DFT-r2SCAN predicts that ErAgW2O8 (C2/m) has an electronic contribution to the dielectric constant of 4.51, a lattice contribution to the static dielectric constant of 10.6, a n of 2.12, a birefringence of 0.120, a reflectivity below the band gap of 0.129 and an electronic contribution to the polarizability of 19.3 Å³ per formula unit.

r2SCAN and r2SCAN+rVV10 gives AgZn2GaTe4 (I-42m) an electronic contribution to the dielectric constant of 8.77, a lattice contribution to the static dielectric constant of 2.33, a n of 2.96, a birefringence of 0.000, a reflectivity below the band gap of 0.245 and an electronic contribution to the polarizability of 40.1 Å³ per formula unit.

r2SCAN+D3 gives Ba₃ZnSb₂O₉ (P6₃/mmc) an electronic contribution to the dielectric constant of 3.96.

DFT-r2SCAN predicts that CuAl₃As₂Se₂ (P4̄m2) has an electronic contribution to the dielectric constant of 7.60, a lattice contribution to the static dielectric constant of 2.01, a n of 2.76, a birefringence of 0.035, a reflectivity below the band gap of 0.219 and an electronic contribution to the polarizability of 29.2 Å³ per formula unit.

DFT-HSE06 gives Cu₂GaAlS₄ (I4̄2m) an electronic contribution to the dielectric constant of 5.88, a n of 2.43, a birefringence of 0.057, a reflectivity below the band gap of 0.173 and an electronic contribution to the polarizability of 21.8 Å³ per formula unit.

DFT-HSE06 gives Sr₃YIrO₆ (R3̄c) an electronic contribution to the dielectric constant of 4.12, a n of 2.03, a birefringence of 0.171, a reflectivity below the band gap of 0.116 and an electronic contribution to the polarizability of 19.2 Å³ per formula unit.

r2SCAN and r2SCAN+rVV10 gives CaCl₂·2H₂O (Pbcn) an electronic contribution to the dielectric constant of 2.48, a lattice contribution to the static dielectric constant of 3.45, a n of 1.57, a birefringence of 0.007, a reflectivity below the band gap of 0.050 and an electronic contribution to the polarizability of 9.98 Å³ per formula unit.

DFT-HSE06 predicts that MgZn2S3 (Imm2) has an electronic contribution to the dielectric constant of 4.62, a n of 2.15, a birefringence of 0.015, a reflectivity below the band gap of 0.133 and an electronic contribution to the polarizability of 16.1 Å³ per formula unit.

DFT-HSE06 predicts that NaV₂O₅ (Pmmn) has an electronic contribution to the dielectric constant of 19.3, a n of 4.40, a birefringence of 5.299, a reflectivity below the band gap of 0.396 and an electronic contribution to the polarizability of 20.0 Å³ per formula unit. As measured, it has an electronic permittivity of 3.9 (single crystal, along c, 300 K, oscillator fit to infrared reflectivity).

r2SCAN and r2SCAN+rVV10 gives CdInAsS (R3m) an electronic contribution to the dielectric constant of 8.55, a lattice contribution to the static dielectric constant of 3.53, a n of 2.92, a birefringence of 0.213, a reflectivity below the band gap of 0.240 and an electronic contribution to the polarizability of 18.2 Å³ per formula unit.

DFT-r2SCAN predicts that CaGeS2 (Pmc21) has an electronic contribution to the dielectric constant of 9.62, a lattice contribution to the static dielectric constant of 19.1, a n of 3.10, a birefringence of 0.748, a reflectivity below the band gap of 0.263 and an electronic contribution to the polarizability of 15.0 Å³ per formula unit.

r2SCAN and HSE06 predicts that Cu3O2(AsO4) (Cmc21) has an electronic contribution to the dielectric constant of 4.35, a lattice contribution to the static dielectric constant of 5.86, a n of 2.09, a birefringence of 0.466, a reflectivity below the band gap of 0.124 and an electronic contribution to the polarizability of 15.3 Å³ per formula unit.